First-principles data

LiCoPO₄ [C2/c]
functional: r²SCAN+U
slope of E_g versus pressure: -12.0 meV/GPa
calculated derivative of the band gap with respect to ln V: 1.51 eV
calculated hydrostatic deformation potential of the lowest direct gap (dE/d ln V): 1.51 eV
log-log slope of magnetic moment versus volume: 0.01
bulk modulus under hydrostatic loading: 126 GPa

ThOs4As12 [Im-3]
functional: r2SCAN
slope of E_g versus pressure: 14.7 meV/GPa
calculated derivative of the band gap with respect to ln V: -2.18 eV
calculated hydrostatic deformation potential of the lowest direct gap (dE/d ln V): -3.00 eV
bulk modulus under hydrostatic loading: 149 GPa

Ca(NH₃)(H₅BN)₂ [P2₁/c]
functional: r²SCAN+rVV10
slope of E_g versus pressure: 81.4 meV/GPa
calculated derivative of the band gap with respect to ln V: -1.31 eV
calculated hydrostatic deformation potential of the lowest direct gap (dE/d ln V): 0.91 eV
bulk modulus under hydrostatic loading: 16.2 GPa

C₁₂H₁₂EuNaO₁₂ [C222₁]
functional: r²SCAN+rVV10
slope of E_g versus pressure: 28.3 meV/GPa
calculated derivative of the band gap with respect to ln V: -0.93 eV
calculated hydrostatic deformation potential of the lowest direct gap (dE/d ln V): -0.93 eV
log-log slope of magnetic moment versus volume: 0.11
bulk modulus under hydrostatic loading: 32.8 GPa

CaPaMo₂O₈ [I4̄]
functional: r²SCAN+U
slope of E_g versus pressure: -14.0 meV/GPa
calculated derivative of the band gap with respect to ln V: 1.50 eV
calculated hydrostatic deformation potential of the lowest direct gap (dE/d ln V): 1.53 eV
log-log slope of magnetic moment versus volume: 0.03
bulk modulus under hydrostatic loading: 107 GPa

Sr₃Ca₃SnS₈ [R3̄m]
functional: r²SCAN+rVV10
slope of E_g versus pressure: -17.3 meV/GPa
calculated derivative of the band gap with respect to ln V: 0.90 eV
calculated hydrostatic deformation potential of the lowest direct gap (dE/d ln V): 0.90 eV
bulk modulus under hydrostatic loading: 52.1 GPa

Zn₂Sn₃O₈ [P6₃mc]
functional: r2SCAN
slope of E_g versus pressure: 31.2 meV/GPa
calculated derivative of the band gap with respect to ln V: -4.06 eV
calculated hydrostatic deformation potential of the lowest direct gap (dE/d ln V): -4.02 eV
bulk modulus under hydrostatic loading: 130 GPa

orthorhombic Nd₂TiO₅
functional: r2SCAN
remark: 4f levels left out
slope of E_g versus pressure: 11.3 meV/GPa
calculated derivative of the band gap with respect to ln V: -1.54 eV
calculated hydrostatic deformation potential of the lowest direct gap (dE/d ln V): -1.56 eV
bulk modulus under hydrostatic loading: 136 GPa

SrGeO3 [Pm-3m]
functional: r2SCAN
slope of E_g versus pressure: 68.9 meV/GPa
calculated derivative of the band gap with respect to ln V: -13.3 eV
calculated hydrostatic deformation potential of the lowest direct gap (dE/d ln V): -13.4 eV
bulk modulus under hydrostatic loading: 193 GPa
expt.: bulk modulus 203 GPa (powder, synchrotron X-ray diffraction at 22-55 GPa)

Ge₄Te₉ [Pca2₁]
functional: r²SCAN+rVV10
slope of E_g versus pressure: -66.0 meV/GPa
calculated derivative of the band gap with respect to ln V: 0.82 eV
calculated hydrostatic deformation potential of the lowest direct gap (dE/d ln V): 0.82 eV
bulk modulus under hydrostatic loading: 12.4 GPa

Sr3MoN4 [Pbca]
functional: r2SCAN
slope of E_g versus pressure: 20.6 meV/GPa
calculated derivative of the band gap with respect to ln V: -1.38 eV
calculated hydrostatic deformation potential of the lowest direct gap (dE/d ln V): -1.37 eV
bulk modulus under hydrostatic loading: 66.9 GPa

O3-NaScO₂
functional: r2SCAN
slope of E_g versus pressure: 2.3 meV/GPa
calculated derivative of the band gap with respect to ln V: -0.25 eV
calculated hydrostatic deformation potential of the lowest direct gap (dE/d ln V): -0.92 eV
bulk modulus under hydrostatic loading: 111 GPa

CaFe3Si2O8(OH) [P21/c]
functional: r²SCAN+U
slope of E_g versus pressure: -20.1 meV/GPa
calculated derivative of the band gap with respect to ln V: 2.72 eV
calculated hydrostatic deformation potential of the lowest direct gap (dE/d ln V): 2.71 eV
log-log slope of magnetic moment versus volume: 0.04
bulk modulus under hydrostatic loading: 136 GPa

C4H10ClNO3 [P21]
functional: r²SCAN+rVV10
slope of E_g versus pressure: 37.8 meV/GPa
calculated derivative of the band gap with respect to ln V: -0.56 eV
calculated hydrostatic deformation potential of the lowest direct gap (dE/d ln V): -0.72 eV
bulk modulus under hydrostatic loading: 14.8 GPa

CsEr₂Cu₃Se₅ [Cmcm]
functional: r2SCAN
remark: 4f levels left out
slope of E_g versus pressure: -43.0 meV/GPa
calculated derivative of the band gap with respect to ln V: 2.20 eV
calculated hydrostatic deformation potential of the lowest direct gap (dE/d ln V): 0.24 eV
bulk modulus under hydrostatic loading: 51.2 GPa

κ-Ga₂O₃ [Pna2₁]
functional: r2SCAN
slope of E_g versus pressure: 42.5 meV/GPa
calculated derivative of the band gap with respect to ln V: -8.54 eV
calculated hydrostatic deformation potential of the lowest direct gap (dE/d ln V): -8.54 eV
bulk modulus under hydrostatic loading: 201 GPa
expt.: Ga2O3 (C2/m): bulk modulus 182.6 GPa (single crystal, resonant ultrasound spectroscopy)